Simulation summary

Within hybrid DFT (HSE06), ZrFe₄Au in F4̄3m (-1% biaxial strain in the (001) plane) is found to have a calculated band gap of 0.00 eV.
Within MS-PBEl, MgIrSn₂ in Cmcm (-3% uniaxial strain along [001]) is found to have a calculated band gap of 0.00 eV.
KCr₃O₅ in C2/m was studied in hybrid DFT (HSE06), where its calculated band gap equals 4.17 eV.
Experimentally, CrTaO4 (alloy, P42/mnm) has a band gap of 2.82 eV (UV-vis diffuse reflectance). CrTaO₄ in P2₁/c was studied in r2SCAN+U, where its calculated band gap equals 2.18 eV.